DFT results

GeIrLaN [P4/nmm, tetragonal]
functional: r2SCAN meta-GGA
G-modulus: 76.5 GPa
Young's modulus E: 197 GPa
Poisson coefficient: 0.29
crystal density: 9.92 g/cm^3
incompressibility K: 155 GPa
Ranganathan–Ostoja-Starzewski anisotropy index: 0.11

spinel CdSc$_{2}$Se$_{4}$, (110) slab, top layer half a plane of Sc, then Se
functional: r2SCAN+rVV10
specific surface energy: 0.99 J/m²

Mo$_{3}$W [Immm, orthorhombic]
functional: r2SCAN meta-GGA
unit cell dimension a: 3.156 angstrom
lattice parameter b: 4.462 angstrom
lattice parameter c: 8.923 angstrom
crystal density: 12.47 g/cm^3
mean NN distance: 2.732 angstrom
average nearest-neighbor distance around W (CN = 8): 2.733 angstrom

SrCa2SnTe4 [Fmm2], interstitial H
functional: r2SCAN, against HSE06's band edges
defect donor level below the conduction band edge: 0.82 eV
acceptor level above the VBM: 0.59 eV
ionization energy of the deepest defect level, measured from the nearer band edge: 0.59 eV
E$_{f}$(H_i⁺, E$_{F}$ = E$_{VBM}$): 1.34 eV

PtZn3 [I4/mmm]
functional: DFT-LDA
average volume per atom: 13.1 Å³/atom

Ru$_{2}$Ta$_{2}$W [I4mm, tetragonal]
functional: r2SCAN meta-GGA
computed electronic band gap: 0.00 eV

Al$_{2}$As$_{4}$Sr$_{3}$ [C2/c, monoclinic], 300 K
functional: r2SCAN+rVV10
phonon frequency at 50% of cumulative κ$_{lat}$ (grain size 100 nm): 50 cm⁻¹
phonon frequency at 90% of cumulative κ$_{lat}$ (grain size 100 nm): 139 cm⁻¹

a-Sn–Ge–Te–Se (11 at.% Sn, 12 at.% Ge, 39 at.% Te and 38 at.% Se)
functional: r2SCAN+rVV10
remark: a learned potential made the glass
volumetric mass density: 5.12 g/cm^3

Ba$_{6}$PtS$_{5}$ [C2/m, monoclinic]
functional: r2SCAN+rVV10
bulk elastic modulus: 46 GPa

TiB [Pnma]
functional: optB86b-vdW
unit cell dimension a: 6.092 angstrom
lattice parameter b: 3.045 angstrom
lattice parameter c: 4.545 angstrom
experiment: a = 6.14, b = 3.06, c = 4.57 Å (polycrystal, Debye-Scherrer X-ray powder diffraction, on the paper's own axes)

La$_{2}$N$_{2}$Zn [I4/mmm, tetragonal]
functional: r2SCAN meta-GGA
bulk elastic modulus: 106 GPa

LiO$_{8}$RbRe$_{2}$ [C2/m, monoclinic]
functional: r2SCAN meta-GGA
convex hull distance ΔE$_{hull}$: 48 meV per atom
E$_{coh}$: 5.32 eV atom⁻¹
crystal density: 4.71 g/cm^3
ΔH$_{f}$ (incl. SOC): -1.965 eV atom⁻¹

InNpO$_{6}$Tl$_{2}$ [Fm$\bar{3}$m, cubic]
functional: HSE06 hybrid DFT
computed E$_{g}$ (direct): 1.22 eV
computed band gap in the presence of spin-orbit coupling: 0.96 eV
computed direct gap E$_{g}$,dir with spin-orbit coupling included: 0.96 eV

C-type FeO$_{9}$P$_{3}$
functional: r2SCAN+U
avg. Bader charge (Fe): 2.12 e
avg. Bader charge (P): 3.90 e
avg. Bader charge (O): -1.54 e

B1 BaSe, positive charge carriers (holes)
functional: r2SCAN + SOC
peak relaxation-time-normalized power factor at 300 K with S at least 100 μV K⁻¹ in absolute value: 13 ×10¹⁰ W/(m K² s)

tausonite (O$_{3}$SrTi)
functional: r2SCAN meta-GGA
energy released on reaction with solid magnesium: 0.57 eV per Mg atom
weight gain in the first step of magnesium uptake: 5.0 %